DFT results

Formula  Space group  Case  Functional  Result  experiment
Sc4BBr3Cl2 (010)  C2/m  film 3.6 angstroms in thickness  r²SCAN  computed direct band gap 0.477 eV  -
SnMg2Rb4Si  Amm2  in the unit cell of Cs4Mg2SnSi  mBEEF  computed direct band gap 0.438 eV  -
MgBaSi (010)  Pnma  film 7.1 angstroms in thickness  HSE06  computed direct band gap 0.176 eV  -
Cd3Se2Te  P3m1  -  HSE06  computed direct band gap 0.959 eV  -
CsLaTe2  P63/mmc  -  GGA-PBEsol  computed direct band gap 1.935 eV  -
Cs4TeHI  I4mm  (100) surface, 14.1 Å film  GGA-PBEsol  computed direct band gap 1.227 eV  -
Ga2Al3N5  I-4m2  -  HSE06  computed direct band gap 4.258 eV  Al0.6Ga0.4N (alloy, wurtzite, P63mc): band gap = 4.72 eV (film, 295 K, optical transmission)
ZnHgSSe  P3m1  -1.5% biaxial strain in the (10-10) plane  HSE06  computed direct band gap 1.239 eV; hole effective mass (harmonic mean over directions) 0.286 m₀; ΔE vs. the undeformed cell 3.596 meV atom⁻¹; ⟨σ∥⟩ (tension positive) -1.479 GPa  -
Cu2KRb3As2  Pm  -  AM05  computed direct band gap 0.955 eV  -
RbK2InCl4  P2/m  -1.5% biaxial strain in the (001) plane  HSE06  computed direct band gap 4.386 eV  -
CH3Cl  P21/c  at 4 gigapascals  DD-r2SCANH  computed direct band gap 8.811 eV  -
TlI-type SnS  -  -  LDA  computed direct band gap 0.675 eV  SnS (α, orthorhombic): smallest direct gap = 1.3 eV
moissanite-6H (SiC)  -  shear strain of +1.5% between the [1-100] and [11-20] directions  B3PW91  computed direct band gap 4.569 eV; median optical transition energy E_med 9.135 eV  unstrained SiC (3C, F-43m): smallest direct gap = 6.0 eV (298 K)
Cd3MgO4  Pmmm  under biaxial strain of +3% in the (001) plane  HSE12s  computed direct band gap 1.524 eV  -
SbAs3Te6  P21/m  biaxially strained by +3.6% in the (001) plane, cell otherwise fixed  HSE06  computed direct band gap 0.810 eV; ΔE vs. the undeformed cell 13.51 meV atom⁻¹; ⟨σ∥⟩ (tension positive) 1.730 GPa  -
HgCd4Te2Se3  Cm  under biaxial strain of +1.5% in the (100) plane  HSE06  computed direct band gap 0.475 eV  -
AlAgO2  -  film, in (100) orientation,, thickness ≈ 11 Å, Na substituted for the outermost Ag  r²SCAN  computed direct band gap 1.293 eV  -
C18H14O2S2  P-1  at 1 gigapascals  HSEsol  computed direct band gap 1.552 eV; hole effective mass (harmonic mean over directions) 1.431 m₀  -
C12H14N4O2  P21/c  at 3 gigapascals  HSE06+D3  computed direct band gap 4.231 eV; hole effective mass (harmonic mean over directions) 5.548 m₀  -
CsLiHgSe2  I-4m2  -  r2SCAN0  computed direct band gap 2.603 eV  -
GaCd2CuS4  I-4  -  HSE06  computed direct band gap 1.836 eV; hole effective mass (harmonic mean over directions) 0.468 m₀  -
NiPt4Ti5Ge5  R3m  -  HSE06  computed direct band gap 1.691 eV  -
MoSTe  P63mc  -  HSE06@PBE  computed direct band gap 1.822 eV  -
RhAlF6  R-3  -  GGA-PBEsol  computed direct band gap 1.800 eV  -